{"compound": "monoclinic ZnW2O2S5", "space_group": "C2, #5", "system": "(1 0 0) surface plane, against: water", "method": "r2SCAN+rVV10", "E_vac − E_VBM (semilocal DFT) [eV]": 7.11, "depth of the conduction band minimum below the vacuum level in semilocal DFT [eV]": 5.52}
{"compound": "cubic Fe2GaSi", "space_group": "Fm-3m, #225", "method": "r2SCAN", "ρ_calc [g/cm³]": 7.89, "cohesive energy per atom [eV/atom]": 4.24, "electronic density of states at the Fermi level N(EF) [per eV per atom]": 0.566}
{"compound": "orthorhombic Y2TlInO2Se2", "space_group": "Pmm2, #25", "system": "2 + 2 superlattice", "method": "MACE-MPA-0 (machine-learned potential)", "atomic volume [Å³/atom]": 30}
{"compound": "InS", "system": "two-dimensional structure, +1.6% uniaxial strain in its plane, at right angles to a shortest lattice vector, other dimensions held", "method": "PBE", "remark": "doubtful", "harmonic mean of the directional hole effective masses [m_0]": 3.441}
{"compound": "rhombohedral Li3Co2Ge2", "space_group": "R-3m, #166", "method": "r2SCAN", "maximum local magnetic moment [Bohr magnetons]": 0.96, "magnetic polarization J [T]": 0.00, "abs(P(EF)) [%]": 0.0, "FM stabilisation energy against the most favourable competing order [meV per magnetic atom]": -20}
{"compound": "zinc-blende ZnSe", "experimental value": "Poisson's ratio = 0.28 (polycrystal, CVD), longitudinal speed of sound = 4.27 km/s (298 K), transverse speed of sound = 2.46 km/s, Debye temperature = 273 K", "method": "PBEsol", "Hill-averaged Poisson ratio": 0.308, "longitudinal wave velocity of the polycrystalline aggregate [km/s]": 4.409, "transverse elastic wave velocity in the polycrystal [km/s]": 2.321, "θD from elastic constants [K]": 274.1}
{"compound": "tetragonal Zr2CuSb3", "space_group": "P-4m2, #115", "method": "PBEsol", "clean-limit coherence length [nm]": 708, "λ × mean-squared phonon energy [meV²]": 100, "London magnetic penetration depth of the defect-free crystal [nm]": 68, "Allen–Dynes logarithmic average frequency [meV]": 12.6}
{"compound": "w-BN", "space_group": "P63mc", "method": "LDA", "electron effective mass m* [m_0]": 0.41}
{"compound": "rhombohedral EuZnAlO4", "space_group": "R3m, #160", "method": "the free ion's multiplets", "300 K effective moment of the f-block ion in the free-ion limit [Bohr magnetons]": 3.1}
{"compound": "monoclinic K2NbVCl6", "space_group": "C2/m, #12", "method": "r2SCAN+U", "ρ_calc [g/cm³]": 2.79, "energy above the convex hull of competing phases [meV atom⁻¹]": 91}
{"compound": "orthorhombic LiLuNi2B8", "space_group": "Amm2, #38", "method": "r2SCAN", "magnetization M [μB/atom]": 0.0}
{"compound": "Cu2MnFeS4", "space_group": "P-421m", "method": "r2SCAN", "ρ_calc [g/cm³]": 4.09, "energy above the convex hull of competing phases [meV atom⁻¹]": 18, "cohesive energy per atom [eV/atom]": 4.04, "electronic density of states at the Fermi level N(EF) [per eV per atom]": 0.29}
{"compound": "tetragonal LiYO2", "method": "PBE", "electron effective mass m* [m_0]": 0.49}
{"compound": "hexagonal close-packed La", "system": "-1.5% biaxial strain in the (10-10) plane", "method": "revTPSS", "mean density of states in a window of roughly ±0.2 eV centred on EF [states/eV per atom]": 1.802}
{"compound": "pyrite-type PtSb2", "space_group": "Pa-3", "experimental value": "highest zone-centre phonon = 202 cm⁻¹ (single crystal, 295 K, far-infrared reflectivity)", "method": "PBEsol", "remark": "without LO-TO splitting", "top zone-centre optical mode [1/cm]": 195}
{"compound": "tetragonal TlBa2TaO6", "space_group": "I4/m, #87", "method": "r2SCAN+rVV10", "atomic volume [Å³/atom]": 15}
{"compound": "ScThF7", "space_group": "Cmme", "system": "temperature: 300", "method": "Boltzmann equation in PET-MAD, on a structure that the potential relaxed and DFT didn't", "mean lattice thermal conductivity κL at 300 K (BTE, machine learning potential) [W/(m·K)]": 3.37, "lattice contribution to the thermal conductivity at 300 K, maximum over all directions (Boltzmann transport, machine-learnt potential) [W/(m·K)]": 4.74, "LTC in the most thermally resistive direction at 300 K from the phonon Boltzmann equation with MLIP force constants [W/(m·K)]": 2.67, "anisotropy factor κ_lat(max)/κ_lat(min) at T = 300 K from the BTE with MLIP force constants": 1.78, "MLIP-BTE average κ_lat at 300 K with no isotope scattering [W/(m·K)]": 3.37, "average phonon linewidth-to-frequency ratio at 300 K from the Boltzmann transport equation with a machine-learned interatomic potential [%]": 4.7}
{"compound": "tetragonal AgAuBr4", "space_group": "I4/mcm, #140", "method": "r2SCAN+rVV10", "ρ_calc [g/cm³]": 6.41, "energy above the convex hull of competing phases [meV atom⁻¹]": 61, "cohesive energy per atom [eV/atom]": 2.38}
{"compound": "orthorhombic MgPtAl2", "space_group": "Cmcm, #63", "method": "anisotropic Eliashberg theory in PBEsol", "Tc (aniso. Eliashberg) [K]": 0.0}
{"compound": "MgLiBi", "space_group": "F-43m", "method": "PET-OMAD-S (machine-learned potential)", "longitudinal wave velocity of the polycrystalline aggregate [km/s]": 3.241, "transverse elastic wave velocity in the polycrystal [km/s]": 1.713, "θD from elastic constants [K]": 201.6}
{"compound": "orthorhombic CaHfO3", "space_group": "Cmcm, #63", "method": "HSE06", "calculated bandgap [eV]": 4.7}
{"compound": "Sr2FeSbO6", "space_group": "P21/c", "method": "r2SCAN+U", "atomic volume [Å³/atom]": 12}
{"compound": "zinc-blende GaP", "space_group": "F-43m, #216", "system": "at 1 GPa", "experimental value": "GaP (zincblende, F-43m) at ambient pressure: band gap = 2.25 eV (300 K)", "method": "RPBE+D3+SOC", "calculated bandgap [eV]": 1.6}
{"compound": "orthorhombic TiTaCu2", "space_group": "Pmmm, #47", "method": "PBEsol", "ρ_calc [g/cm³]": 10.49, "average nearest-neighbor distance [Å]": 2.675, "a [Å]": 2.736, "b-axis length [Å]": 3.820, "lattice constant c [Å]": 5.390, "average of the 12 shortest interatomic distances from the Ta site [Å]": 2.718}
{"compound": "tetragonal LaRhGe3", "space_group": "I4mm, #107", "method": "r2SCAN", "ρ × λ parallel to the c axis [10⁻¹⁶ Ω m²]": 18.08}
{"compound": "tetragonal YMn2Ge2", "space_group": "I4/mmm, #139", "method": "r2SCAN+rVV10", "formation enthalpy [eV/atom]": -0.6}
{"compound": "rhombohedral Sr2NiZrO6", "space_group": "R-3, #148", "method": "r2SCAN", "static εr": 26}
{"compound": "hexagonal close-packed Re", "method": "r2SCAN", "minimum optical phonon frequency ω_min at the Γ point (imaginary modes negative) [1/cm]": 33.26}
{"compound": "LaBC8", "space_group": "C2/m", "method": "PBE", "ρ_calc [g/cm³]": 3.43, "energy above the convex hull of competing phases [meV atom⁻¹]": 46, "cohesive energy per atom [eV/atom]": 7.43, "electronic density of states at the Fermi level N(EF) [per eV per atom]": 0.28}
{"compound": "monoclinic CuMn(HF2)2F2", "space_group": "P2_1/c, #14", "method": "r2SCAN+U", "atomic volume [Å³/atom]": 12}
{"compound": "tetragonal Fr2PoI4Br2", "space_group": "I4/mmm, #139", "method": "HSE06", "calculated minimum direct band gap [eV]": 2.66}
{"compound": "MnCr4GeSe8", "space_group": "F-43m", "method": "r2SCAN", "formation enthalpy [eV/atom]": -0.8}